{"formula": "two-layer pseudowollastonite (CaSiO3)", "case": "+1.2% uniaxial strain along [001]", "xc": "PET-MAD-S 1.6+D3(BJ) (machine-learned potential)", "volume [Å3/atom]": 13.1, "lab value": "unstrained CaSiO3 (C2/c): volume 13.27 Å³/atom (diffraction)"}
{"formula": "ZnAg8", "sg": "I4/mmm", "xc": "r2SCAN", "volume [Å3/atom]": 17.0}
{"formula": "baddeleyite-type HfO2", "case": "at 6 GPa", "xc": "PET-MAD-S 1.6 (machine-learned potential)", "volume [Å3/atom]": 11.2, "lab value": "HfO2 (P21/c) at ambient pressure: volume 11.53 Å³/atom (diffraction)"}
{"formula": "WNi4CoFe2", "sg": "P4/mmm", "case": "1 + 1 superlattice", "xc": "HSE06", "remark": "doubtful", "volume [Å3/atom]": 12.0}
{"formula": "C3S2", "sg": "Cmce", "xc": "HSE06+D3", "volume [Å3/atom]": 23.4}
{"formula": "Sn3O4", "sg": "P21/c", "xc": "r2SCAN+rVV10", "volume [Å3/atom]": 16.1}
{"formula": "AuBaSi", "sg": "P2_13", "xc": "r2SCAN", "volume [Å3/atom]": 26.5}
{"formula": "Sc2PSe", "sg": "Pmmn", "case": "+0.75% biaxial strain in the (001) plane", "xc": "HSE12", "volume [Å3/atom]": 19.6}